Computed values

With r²SCAN+rVV10 with HSE06 band edges, we obtain for Se on Zn's site in Mg4ZnSe5 (R3m) a zero-phonon line energy E_ZPL for capture of a hole by the defect with charge -1 of 2.12 eV, a structural relaxation energy after a defect of charge -1 captures a hole of 1.08 eV, a mean phonon energy ħω for hole capture at q = -1 of 15 meV, a lower bound on the electron–phonon coupling strength (Huang–Rhys S) for hole capture at defect charge -1 of 71.7, a classical hole capture barrier (q = -1) of 0.25 eV and a free-to-bound emission peak (radiative hole capture, initial q = -1) of 1.04 eV.

Calculations on α-WLa2O6 with HSE yield a theoretical VBM–CBM gap of 4.41 eV.

With r²SCAN, we obtain for GaMgBaGe2 (I-4m2) an electronic DOS at the Fermi energy of 0.40 per eV per atom.

With SevenNet-0+D3(BJ) (machine-learned potential), we obtain for O1-NiO2 (P-3m1) (+1.6% [1-100] uniaxial strain) a wavenumber of the lowest-lying optical phonon at the Brillouin zone centre (negative if imaginary) of 355.2 1/cm.

With r²SCAN, we obtain for IrRh2La4 (Fdd2) a La 5d PDOS at EF (states/eV/La atom) of 0.61, a La 4f PDOS at EF (states/eV/La atom) of 0.064, a Rh 4d PDOS at EF (states/eV/Rh atom) of 0.20 and an Ir 5d PDOS at EF (states/eV/Ir atom) of 0.18.

Calculations on Co2WNbTa2Ti2 (P-4m2) (2/2 superlattice) with GGA-PBEsol yield a N(E) within ~0.4 eV of EF of 0.810 states/eV per atom.

With r²SCAN+rVV10, we obtain for KCs5I6 (C2/m) a ΔEf of -1.74 eV atom⁻¹.

With r²SCAN, we obtain for Fe2Sr2OSe2F2 (I4/mmm) a bulk elastic modulus of 74 GPa.

Calculations on AlCuHf (Amm2) with r²SCAN yield a ρ × λ (worst axis) of 19.8 ×10⁻¹⁶ Ω m² and a charge-current spin polarization Pj of -11 %.

Calculations on Rh on La's site in amorphous La2O3 with HSE (remark: this method missed its lab check; a learned potential made the glass) yield a standard deviation over sites of the vertical charge transition level above the VBM, charge +1 to 0 of 0.35 eV, a standard deviation over sites of the vertical charge transition level above the VBM, charge 0 to +1 of 0.26 eV, a standard deviation over sites of the vertical charge transition level above the VBM, charge 0 to -1 of 0.41 eV, a standard deviation over sites of the vertical charge transition level above the VBM, charge -1 to 0 of 0.20 eV, a standard deviation over sites of the vertical charge transition level above the VBM, charge -1 to -2 of 0.29 eV and a standard deviation over sites of the vertical charge transition level above the VBM, charge -2 to -1 of 0.24 eV.

Calculations on the (112) face of TcMo2Ge (P4_2/mmc) with GGA-PBEsol yield an E_surf of 2.54 J m-2.

With r²SCAN, we obtain for Bi2Cu5B4O14 (P-1) a ΔEf of -1.60 eV atom⁻¹.

With r²SCAN+rVV10, we obtain for K7O2Cl3 (I4/mmm) a closest K–O contact distance of 2.49 Å and a closest K–Cl contact distance of 3.12 Å.

With MACE-MPA-0 (machine-learned potential), we obtain for Sr4BaTe5 (C2/m) an atomic volume of 39.1 A^3/atom.

Experiment gives unstrained GeO2 (P42/mnm) a volume of 9.20 Å³/atom (diffraction). Calculations on α-PbO2-type GeO2 (Pbcn) (+0.75% biaxial strain in the (001) plane) with LAK yield an atomic volume of 9.4 A^3/atom.

With r²SCAN, we obtain for ZnGeN2 (I-42d) a K/μ of 1.82, a vl of 7.30 km s⁻¹, a shear wave velocity of 4.11 km s⁻¹, a mean sound speed of 4.58 km s⁻¹, a TD of 607 K and a theoretical minimum κL of 1.7 W m-1 K-1.

With GGA-PBEsol, we obtain for In3AlCd2O8 (R-3m) a theoretical VBM–CBM gap of 1.18 eV.

With PET-OMat-S (machine-learned potential), we obtain for YSc2InN4 (Pmmm) a ΔEf of -1.30 eV atom⁻¹.

Calculations on InSn4As5 (R3m) with r²SCAN+rVV10 yield a number of 5s electrons per indium atom in filled states of 1.0, a band center ε_5s − E_VBM of occupied In states of -6.33 eV, a number of 5p electrons per indium atom in filled states of 1.7, a number of 5s electrons per tin atom in filled states of 1.5, a band center ε_5s − E_VBM of occupied Sn states of -6.93 eV and a number of 5p electrons per tin atom in filled states of 2.2.

With r²SCAN, we obtain for TlHCO2 (Pnna) a pressure coefficient of the band gap dE_g/dP of -155 meV/GPa, a theoretical slope of Eg versus the natural logarithm of volume of 1.90 eV, a theoretical volume deformation potential of the minimum direct band gap of 1.90 eV and a bulk modulus of 12.3 GPa.

Calculations on tin-site chromium in SnZnCuAgTe4 (I-4) (in the growth limit that most favours this defect) with r²SCAN+rVV10 with HSE06 band edges yield a defect formation energy E^f for a mid-gap Fermi level of 1.22 eV.

With r²SCAN+rVV10 with HSE06 band edges, we obtain for tellurium-site nitrogen in Ba6Te3SeS2 (C2/m) (on the 4g position, fractional coordinates 0, 0.34, 0) a zero-phonon line energy E_ZPL for capture of a hole by the defect with charge -1 of 1.33 eV, a structural relaxation energy after a defect of charge -1 captures a hole of 0.74 eV, a mean phonon energy ħω for hole capture at q = -1 of 16 meV, a lower bound on the electron–phonon coupling strength (Huang–Rhys S) for hole capture at defect charge -1 of 47.5, a classical hole capture barrier (q = -1) of 0.12 eV and a free-to-bound emission peak (radiative hole capture, initial q = -1) of 0.59 eV.

Calculations on ZnPbCs2Br6 (Fm-3m) with r²SCAN+rVV10 shifted to the HSE06 gap yield a photon energy hν at the 10 per micron onset of direct absorption of 3.45 eV, a direct contribution to the absorption coefficient at 589 nm of 0.00 per μm and a limiting efficiency of a 0.5-micrometre-thick solar cell based on the direct absorption spectrum of 1.1 %.

Calculations on PuHBr2 (R3m) with r²SCAN+rVV10 yield an electron effective mass in the ab plane of 27 m_e.

Calculations on Mo3Mn (Pm-3n) with r²SCAN yield an elastic modulus c11 of 455 GPa, an elastic modulus c12 of 108 GPa and an elastic modulus c44 of 80.9 GPa.

Calculations on the (010) face of RhScGe (Pnma) (8.2 Å thick film) with r²SCAN yield a work function of 4.08 eV.

Calculations on Nb2CaO4 (Pbcm) with r²SCAN yield a phononic thermal conductivity κph parallel to the crystallographic a axis at 300 K from the BTE at the r2SCAN level of 34.87 W m-1 K-1, a κL along b at 300 K (r2SCAN, phonon BTE) of 11.52 W m-1 K-1, a c-axis phonon thermal conductivity κph at T = 300 K (Boltzmann transport equation, r²SCAN meta-GGA) of 32.12 W m-1 K-1, a Λ at κ_cum/κL = 0.5 (r2SCAN phonon BTE, 300 K) of 68.2 nm, a κL (avg., isotopically pure, 300 K, r2SCAN-BTE) of 26.62 W m-1 K-1 and a r2SCAN BTE 4ph share of heat-carrying phonon scattering at T = 300 K of 2.9 %.

Calculations on oxygen-site fluorine in Mo3BaO10 (P2_1/c) (4e site (0.43, 0.64, 0.92)) with r²SCAN with HSE06 band edges (remark: further charges may be stable) yield a no. of unpaired electrons for defect charge +1 of 0.00 and a no. of unpaired electrons for defect charge 0 of 1.

With r²SCAN+rVV10, we obtain for Mg2InBi2 (P4/mbm) a free-carrier plasma energy without interband screening of 5.14 eV, a lowest bare plasma energy over all polarisations of 3.27 eV, a lowest volume plasmon energy Ep of 11.86 eV, a plasmonic quality factor −ε1/ε2 at 633 nm of 0.07, a solar absorptance αs (opaque) of 33 % and a light transmittance τv of a 10 nm layer of 11 %.

Calculations on TiBi2O5 (Cmc2_1) with r²SCAN shifted to the HSE06 gap yield a photon energy hν at the 1 per micron onset of direct absorption of 3.99 eV, a theoretical absorption threshold measured from the band-gap energy of 0.10 eV, a photon energy hν at the 10 per micron onset of direct absorption of 4.65 eV, a direct contribution to the absorption coefficient at 589 nm of 0.00 per μm and a limiting efficiency of a 0.5-micrometre-thick solar cell based on the direct absorption spectrum of 0.1 %.

With HSE, we obtain for Co5IrWTa (Amm2) a ΔEf of 0.23 eV atom⁻¹.

Calculations on the XPS Zn 2p3/2 signal of ZnCeCsS3 (Cmcm) with HSE yield a core-level binding energy referenced to the VBM of 1018.16 eV.